V2Pd8Cu in C2/m, #12 was studied in r2SCAN meta-GGA, where its volume equals 14.4 Å³/atom.

YbTe in P63/mmc, #194 was studied in r2SCAN meta-GGA, where its volume equals 31.5 Å³/atom. Measurements on YbTe (Fm-3m) find a volume of 32.31 Å³/atom (diffraction).

Within WC, CsLiZrF6 in P312, #149 is found to have a volume of 18.8 Å³/atom.

AlSiS3 in P-31m was studied in r²SCAN+rVV10, where its volume equals 19.6 Å³/atom.